Simulation summary

1. K₂Ge₃O₇ in Cmc2₁, No. 36: r²SCAN+rVV10 computed band gap 3.76 eV
2. (H3O)2NaAl3F12 in R-3m: DD-r²SCANH computed band gap 14.24 eV
3. Lu₃Ru₃GeAs₂ in P6̄, No. 174: r²SCAN computed band gap 0.00 eV
4. Cs₂K₄BiP in P4/mmm, No. 123: HSE06 computed band gap 1.43 eV
5. TiO₂ in P4₂/nmc, No. 137, in the unit cell of HfO₂: GLLB-SC computed band gap 3.57 eV; vs lab value: unstrained TiO2 (phase not stated): band gap 3.0 eV (bulk)
6. zinc-blende SiGe in F-43m, -2.4% biaxial strain in the (001) plane: GW (G0W0 from PBE) computed band gap 0.76 eV; vs lab value: Si0.5Ge0.5 (alloy, amorphous): optical gap 1.43 eV (film, hydrogenated a-Si,Ge:H, about 50 at.% Ge, magnetron sputtered, Tauc plot)
7. KSi₃P₃ in Pmn2₁, No. 31: HSE06 computed band gap 1.61 eV
8. TiNiSi in F-43m, +2.4% uniaxial strain along [001], other dimensions held: HSE06 computed band gap 0.99 eV
9. PtO₂ in P2₁/c, No. 14: r²SCAN+rVV10 computed band gap 0.40 eV; vs lab value: PtO2 (P-3m1): band gap 1.3 eV (film, optical)
10. CsTa(BO3)2 in R-3m: HSE06 computed band gap 4.55 eV
11. PbB4O7 in Pmn21: G0W0 with spin-orbit coupling computed band gap 6.13 eV
12. YAg₂BiSe₄ in R3̄m, No. 166: HSE06 with spin-orbit coupling computed band gap 0.65 eV
13. RbKTe₂ in P6₃/mmc, No. 194: HSE06 computed band gap 1.46 eV
14. GaAs, -3% equibiaxial strain in (001), other strain components zero: HSE06 computed band gap 1.82 eV; vs lab value: unstrained GaAs (F-43m): band gap 1.43 eV (bulk)
15. TiSiP₂N₆ in C2/c, No. 15: r²SCAN computed band gap 1.61 eV
16. hexagonal WO₃ in P6/mmm, No. 191, -0.8% strain applied along the [0001] axis: PBEsol computed band gap 0.59 eV; vs lab value: WO3 (hexagonal, P6/mmm): optical gap 3.17 eV (nanostructure, hydrothermal nanosheet film grown with 20% ethanol, UV-Vis Tauc plot)